Task: estimate the r2SCAN+rVV10 result for Ba2SiSe4 (P2_1/c).
Answer: average volume per atom 30.2 Å^3/atom

Measurements on Si (Fd-3m) find a volume of 20.02 Å³/atom (298 K, diffraction).
Task: estimate the HSE06 result for elemental silicon-I.
Answer: average volume per atom 20.1 Å^3/atom

Q: What does r2SCAN give for KCu2H3Se2O10 (C2/m)?
A: The average volume per atom is 11.4 Å^3/atom.

Q: What does r2SCAN+rVV10 give for HgK2S2 (Pbcm)?
A: The average volume per atom is 29.7 Å^3/atom.

Task: estimate the EAM (force field) result for NiPt4Fe4 (I4/mmm).
Answer: average volume per atom 12.5 Å^3/atom

Task: estimate the rev-vdW-DF2 result for bismuth antimonide (R3m).
Answer: average volume per atom 33.6 Å^3/atom

Task: estimate the r2SCAN result for magnesium manganese orthosilicate (Imma).
Answer: average volume per atom 10.2 Å^3/atom

Q: What does r2SCAN give for W5Si3 (I4/mcm)?
A: The average volume per atom is 14.3 Å^3/atom.